[r2SCAN meta-GGA] ordered ZrRhCuIn0.5Al0.5 (#115): volume = 16.1 Å³ per atom
[r2SCAN with spin–orbit coupling] BaAl2GeS6 (#1), p-type transport: highest power factor over relaxation time (300 K) = 14 ×10¹⁰ W/(m K² s), highest power factor over relaxation time (600 K) = 21 ×10¹⁰ W/(m K² s), highest power factor over relaxation time (900 K) = 23 ×10¹⁰ W/(m K² s)
[r2SCAN meta-GGA] BaZnOS (barium zinc oxysulfide) (#63): volume = 19.5 Å³ per atom; vs measured: volume = 19.47 Å³/atom (240 K, diffraction)
[r2SCAN+U] MnTaV2O8 (#65): nearest neighbours (V–O) = 1.88 Å, nearest neighbours (Mn–O) = 1.95 Å, nearest neighbours (Ta–O) = 1.95 Å
[r2SCAN meta-GGA] GaTiTaO6 (P42nm): depth of the self-trapped electron's level = 1.12 eV, electron self-trapping energy = 0.29 eV, depth of the level of an electron self-trapped on Ta = 0.00 eV
[r2SCAN+rVV10] wurtzite indium(III) antimonide (#186): shear modulus = 22.2 GPa, Young's modulus = 57.3 GPa, Poisson ratio = 0.29, density = 5.67 g/cm³, hydrostatic bulk modulus = 45.7 GPa, universal anisotropy index = 0.26; vs measured: InSb (F-43m): shear modulus = 22.1 GPa (isotropic average of measured elastic constants), Poisson's ratio = 0.298 (isotropic average of measured elastic constants); InSb (cubic -43m, F-43m): density = 5770 kg/m³; InSb (zincblende, F-43m): Young's modulus = 61.9 GPa (isotropic polycrystal average), bulk modulus = 47 GPa
[r2SCAN+U] Co2ScSnO6 (#146): energy above hull = 65 meV/atom, density = 5.85 g/cm³, formation energy with spin-orbit coupling = -2.091 eV/atom
[HSE06 hybrid DFT] Ba2MgTe2F2 (P-4m2): calculated band gap = 3.17 eV
[r2SCAN+rVV10] Rb2LiTaTe4 (#70): volume = 38.1 Å³ per atom
[r2SCAN+rVV10] CsVS2 (#15): electrons per atom (filled shells, Cs 5p) = 6.0, band centre from the valence band top (filled shells, Cs 5p) = -9.08 eV, electrons per atom (filled shells, V 3d) = 3.9, band centre from the valence band top (filled shells, V 3d) = -2.16 eV, electrons per atom (filled shells, S 3p) = 4.8, band centre from the valence band top (filled shells, S 3p) = -3.53 eV
[r2SCAN meta-GGA] Sc6PdAg5 (#65): resistivity times mean free path along worst axis = 13.9 ×10⁻¹⁶ Ω m²
[r2SCAN meta-GGA] YPt5 (#191): plasma frequency = 5.27 eV, rms Fermi velocity = 5.44 ×10⁵ m/s, resistivity times mean free path = 10.2 ×10⁻¹⁶ Ω m², lowest plasma frequency = 4.63 eV, highest plasma frequency = 6.37 eV, resistivity times mean free path along best axis = 6.89 ×10⁻¹⁶ Ω m²
[r2SCAN+SOC] Au5Cu2 (#15), (001) surface, 7.3 Å film (remark: doubtful: it includes the strain energy of another functional's geometry): surface energy = 1.08 J/m²
[SevenNet-0 (machine-learned potential)] Zr2GaSb3 (#115): elastic constant C44 = 2.96 GPa, Poisson's ratio (Hill average) = 0.426, longitudinal speed of sound in a polycrystal = 3.850 km/s, transverse speed of sound in a polycrystal = 1.383 km/s, elastic Debye temperature = 164.8 K
[derived from r2SCAN and from AFQMC on cohesion (with the RPA's size correction)] rhombohedral BTO (#160): cohesive energy by AFQMC per volume = 0.4884 eV/Å³
[r2SCAN meta-GGA] PbCuP2O7 (#14), at 600 K: lattice thermal conductivity (a) = 0.69 W/(m K), lattice thermal conductivity (b) = 1.3 W/(m K), lattice thermal conductivity (c) = 1.1 W/(m K)
[r2SCAN meta-GGA] Li3Sn2Cl7 (#36): field gradient Vzz (Sn) = -8.67 ×10²¹ V/m², field gradient's asymmetry (Sn) = 0.16
[r2SCAN+rVV10] Tm(OH)2Cl (#62): rms displacement at 298 K (H, a) = 0.120 Å, rms displacement at 298 K (H, b) = 0.179 Å, rms displacement at 298 K (H, c) = 0.163 Å, rms displacement at 298 K (Cl, a) = 0.097 Å, rms displacement at 298 K (Cl, b) = 0.096 Å, rms displacement at 298 K (Cl, c) = 0.110 Å
[r2SCAN meta-GGA] (LaxGd1−x)2O3 (x = 0.75) (#206), statistically disordered mixed crystal: formation energy = -3.68 eV per atom
[HSE06 hybrid DFT] SrBi2O6 (#162): calculated smallest direct gap = 2.851 eV
[r2SCAN meta-GGA] NiRhPt (#8): elastic constant (C44) = 139 GPa, elastic constant (C55) = 92.8 GPa, elastic constant (C66) = 137 GPa, elastic constant (C15) = 22.1 GPa, elastic constant (C25) = 7.6 GPa, elastic constant (C35) = -28.0 GPa
[r2SCAN+rVV10] Sr5Bi2Te2S6 (#164), at 600 K: frequency below which heat is carried in 100 nm grains (50%) = 54 cm-1, frequency below which heat is carried in 100 nm grains (90%) = 141 cm-1
[r2SCAN meta-GGA] Rb2HgNp3O12 (C2/m): volume = 17.9 Å³ per atom
[r2SCAN meta-GGA] ordered ZnSiAs1.5P0.5 (#5): highest mode slope = 7.8 cm-1/GPa, highest mode Gruneisen parameter = 1.40, least Gruneisen parameter of modes from 50 cm-1 = -0.9, bulk modulus = 81 GPa
[r2SCAN with spin–orbit coupling] Sr5SnSe6 (#12), electrons as charge carriers: highest power factor over relaxation time (300 K) = 10 ×10¹⁰ W/(m K² s), highest power factor over relaxation time (600 K) = 28 ×10¹⁰ W/(m K² s), highest power factor over relaxation time (900 K) = 46 ×10¹⁰ W/(m K² s)
[r2SCAN+rVV10 and r2SCAN] Ba2CaGa2P4 (#12): electron Frohlich coupling = 0.740, electron polaron binding = 23 meV, electron polaron mass = 0.37 m_e, mean longitudinal polar phonon = 31 meV
[HSE06 hybrid DFT] CsBi4Te6 (C2/m): calculated least direct gap = 0.81 eV; vs measured: band gap = 0.1 eV (approximate value)
[DSH] PbCl2 (Fm-3m), neutral Pb interstitial, 24-atom cell: calculated widest gap near the Fermi level = 2.099 eV, calculated gap between filled and empty levels = 1.893 eV; vs measured: undoped PbCl2 (orthorhombic, Pnma): band gap = 4.86 eV (5 K, from n=1 and n=2 excitons, assumed hydrogenic, exciton series)
[r2SCAN meta-GGA] Ti2Pt2GaBi (I-42d): electron density of states mass = 1.5 m_e, effective density of conduction states at 300 K = 4.7e+19 per cm³, distance to the next conduction band = 0.00 eV, hole mass = 1.6 m_e, hole density of states mass = 4.8 m_e, effective density of valence states at 300 K = 2.6e+20 per cm³
[r2SCAN with HSE06 band edges] ordered BeSe0.5S0.5 (#122), missing S atom (remark: further charges may be stable): zero phonon line (hole capture at charge +1) = 1.90 eV, mean phonon energy (hole capture at charge +1) = 47 meV
[HSE06 hybrid DFT] NbPtIr4 (#216): formation energy = -0.01 eV per atom
[r2SCAN with spin–orbit coupling] Hg2GeSe4 (I-4) (remark: The undoped crystal's own electrons and holes change the coefficient by 10 μV/K or more up to 10¹⁹ per cm³ at 900 K, and the second set's often at heavier doping and lower temperature too. Those values hang on the gap, and on giving electrons and holes the same relaxation time. r2SCAN usually makes a gap too narrow. HSE06 gives these bands a gap of 1.14 eV): undoped Seebeck coefficient (a, 600 K) = -453 μV/K, undoped Seebeck coefficient (a, 900 K) = -301 μV/K, undoped Seebeck coefficient (c, 600 K) = -441 μV/K, undoped Seebeck coefficient (c, 900 K) = -294 μV/K